Calculated properties

compound; symmetry; system; functional; remark; result; experimental value
AgAlCd2Te4; I-42m; electrons; HSE06 + spin-orbit coupling; -; peak thermoelectric power factor per relaxation time at 900 K for a thermopower magnitude of 100 μV/K or more 6.8 ×10¹⁰ W/(m K² s); -
Br5Ca6Cl7; Amm2; -; r²SCAN+rVV10 shifted to the HSE06 gap; -; "index of refraction along a at a wavelength of 589 nm 1.74; b-axis refractive index at 589 nm 1.69; n_c(589 nm) 1.73"; -
aluminium orthophosphate (AlPO4); C2; -; r2SCAN; signs depend on the cell's orientation; "purely electronic Pockels coefficient r12 0.10 pm/V; purely electronic Pockels coefficient r32 0.05 pm/V; purely electronic Pockels coefficient r22 -0.12 pm/V; purely electronic Pockels coefficient r61 0.10 pm/V; purely electronic Pockels coefficient r43 0.05 pm/V; purely electronic Pockels coefficient r41 -0.03 pm/V"; -
rutile nickelous fluoride; -; -; r²SCAN+U; -; nearest-neighbour bond length d(Ni–F) 2.00 angstrom; -
pyrite-type magnesium dioxide; -; at a temperature of 600 K; r2SCAN; -; "ω at 50% κ_ph accumulation 173 cm^-1; ω at 90% κ_ph accumulation 350 cm^-1"; -
Co3Cu2Y; P6/mmm; -; r2SCAN; -; "interband imaginary permittivity ε″ at 0.5 eV 51; interband imaginary permittivity ε″ at 0.75 eV 47; interband imaginary permittivity ε″ at 1 eV 47; interband imaginary permittivity ε″ at 1.25 eV 33; interband imaginary permittivity ε″ at 1.5 eV 25; interband imaginary permittivity ε″ at 2 eV 25"; -
AuC3Ga2Hf2Mn4; Cmcm; -; r2SCAN; -; "largest local moment 2.57 μ_B; spontaneous magnetization 0.00 T; abs(P(E_F)) 0.00 %; energy by which FM order is favored over the best competing order -28 meV per magnetic atom"; -
GeO6Te2; P2_1/c; at a temperature of 300 K; r2SCAN; -; "median heat-carrier speed in the most thermally conductive direction 2.0 km s⁻¹; median lifetime of phonons carrying heat along the best-conducting direction 20 ps"; -
As2CaMnNi; I-4m2; -; r2SCAN; -; "dip position in the reflection spectrum 530 nm; reflectance R(λ_dip) 36 %"; -
Cl6CsIMn; C2; -; r²SCAN+U+rVV10; -; "density-of-states mass of conduction electrons 9.1 m0; effective density of states at the conduction band edge at room temperature 6.9e+20 cm^-3; gap to the next-higher conduction band in the same spin channel 0.77 eV; absolute energy difference between the majority- and minority-spin conduction band edges 1.92 eV; effective mass (holes) 2.9 m0; valence-band density-of-states effective mass 6.8 m0"; -
Rh2Pt5; C2/m; -; r2SCAN; -; "Curie temperature (Tc) 437 K; mean-field ordering temperature 618 K; θ_CW 559 K; magnon energy bandwidth 934 meV"; -
koettigite (Zn3(AsO4)2·8H2O); -; -; r²SCAN+rVV10; -; "percent a-axis strain at 1% volumetric strain 0.26; percentage b-axis strain at 1% volumetric strain 0.60; per cent change in c-axis length for a unit-cell volume change of 1 per cent 0.17"; -
KGaF4; Pnma; -; r2SCAN; -; r2SCAN band gap without spin-orbit coupling 6.53 eV; -
LaOBr/SbI3 bilayer; -; -; r²SCAN+rVV10; -; "interfacial binding energy (E_b) 9.23 meV/Å²; interface spacing 3.61 angstrom; interface dipole Δ -0.0247 eV"; -
AsCo4Ge3La2; P4mm; -; r2SCAN; -; "elastic modulus c11 212 GPa; elastic modulus c12 56.7 GPa; elastic modulus c13 77.1 GPa; elastic modulus c33 146 GPa; elastic modulus c44 70.0 GPa; elastic modulus c66 60.7 GPa"; -
lanthanum oxide bromide (LaOBr); P4/nmm; -; r2SCAN; -; calculated bandgap 4.3 eV; optical gap 5.35 eV (powder, diffuse reflectance edge)
Ba2HfO4; I4/mmm; at a temperature of 300 K; r2SCAN; -; "frequency below which phonons contribute 50% of κ_L in 100 nm grains 97 cm^-1; frequency below which phonons contribute 90% of κ_L in 100 nm grains 327 cm^-1"; -
Ta2W5; C2/m; -; r2SCAN; -; formation energy -0.1 eV per atom; -
Cu2Ga2Te3S; C2; -; r²SCAN+rVV10; -; "F_vib(50 K) 27 meV atom⁻¹; F_vib(100 K) 22 meV atom⁻¹; F_vib(200 K) 0.0 meV atom⁻¹; F_vib(298 K) -34 meV atom⁻¹; F_vib(600 K) -180 meV atom⁻¹; F_vib(1000 K) -433 meV atom⁻¹"; -
CaO4Zn3; Cm; -; r2SCAN; -; "index of refraction (polarization at polar angle 68° from z, azimuth 180° from x) 1.986; index of refraction (polarization at polar angle 22° from z, azimuth 0° from x) 2.003; refractive index for light polarized along the b axis 2.017"; -
InBiO3; R-3; -; r2SCAN; -; atomic volume 14 Å³/atom; InBiO3 (Pna21): volume 13.99 Å³/atom (diffraction)
AlCrIn2O6; R3; Si_Al center, 1-in-4 replacement; HSE06; doubtful: the moment doesn't fit the electron count, so bands are partly filled on this k-mesh; "calculated largest spacing between adjacent energy levels near the Fermi level 3.002 eV; calculated occupied-unoccupied gap 0.000 eV; cell spin magnetic moment 12.75 μ_B; largest local spin magnetic moment μ_spin 3.060 μ_B"; -
CaS4Y2; Pnma; at a temperature of 300 K; r2SCAN; -; "median heat-carrier speed in the most thermally conductive direction 2.0 km s⁻¹; median lifetime of phonons carrying heat along the best-conducting direction 5.6 ps"; -
VTeSe4; C2/m; -; r²SCAN+rVV10; -; atomic volume 24 Å³/atom; -
Zn0.75Cd0.25S0.8125Te0.1875/Zn0.625Cd0.0625Mg0.3125S0.4375Se0.5625 on GaAs(001); -; -; HSE06 + spin-orbit coupling; -; "conduction band step from the first layer to the second layer 0.288 eV; valence band step from the second layer to the first layer 0.465 eV; calculated band gap E_g of the first layer 2.12 eV; calculated band gap E_g of the second layer 2.87 eV"; -
Cl6Cs2CuHg; I4/mmm; -; r²SCAN+U+rVV10; -; atomic volume 28 Å³/atom; -
Au2BiCs4P; Amm2; with the lattice vectors of Cs4Ag2PBi; r2SCAN; -; "lowest photon energy hν with α ≥ 10 μm⁻¹ 1.816 eV; spectral reflectance at 589 nm 31.50 %; index of refraction at 589 nm 3.416; extinction coefficient k at 589 nm 0.668; index of refraction at 193 nm 1.184; extinction coefficient k at 193 nm 1.057"; -
AgGa5Se8; P-42m; -; r²SCAN+rVV10; -; "energy above hull (E_hull) 6 meV atom⁻¹; cohesive energy E_c 3.49 eV per atom; calculated density 5.28 g/cc"; -
3C-carborundum; F-43m; Cu_C center; r²SCAN with HSE06 band edges; further charges may be stable; "ZPL of the conduction-band-to-defect transition (initial charge state +3) 1.20 eV; reorganisation energy λ for electron capture by a centre of charge +3 0.74 eV; mean phonon energy ħω for electron capture at q = +3 28 meV; classical barrier height E_b for radiationless electron capture at defect charge +3 0.07 eV"; -
Co2Fe3Ir3; Pmmm; -; r2SCAN; -; Co magnetic moment 2.09 μ_B; -
Ba2O6PSb; Fm-3m; -; LDA; -; direction-averaged hole mass m_h (harmonic mean) 0.907 m0; -
RhSe6Ta2; C2/m; -; r²SCAN+rVV10; -; "mean atoms-in-molecules (AIM) charge on Rh 0.22 e; mean atoms-in-molecules (AIM) charge on Ta 1.83 e; mean atoms-in-molecules (AIM) charge on Se -0.65 e"; -